First-principles data

Crystal & Symmetry & Method & Estimated energy of Ce³⁺'s lowest 4f-5d absorption [eV] \\
\hline
Na$_{2}$LiY$_{2}$B$_{3}$N$_{6}$ & Pn-3m, cubic & PBEsol ΔSCF, scaled to measurement & 2.94 \\
Lu$_{3}$YO$_{6}$ (lutetium yttrium oxide) & R3, rhombohedral & r²SCAN+U ΔSCF, scaled to measurement & 3.29 \\
CaLaAlGeN$_{4}$ & P2$_{1}$, monoclinic & PBEsol ΔSCF, scaled to measurement & 2.38 \\
Gd$_{3}$Sc$_{2}$Al$_{3}$O$_{12}$ garnet & - & PBEsol ΔSCF, scaled to measurement & 2.71 \\
Rb$_{2}$GdScO$_{4}$ (rubidium gadolinium scandium oxide) & P2/c, monoclinic & r²SCAN+U ΔSCF, scaled to measurement & 2.03 \\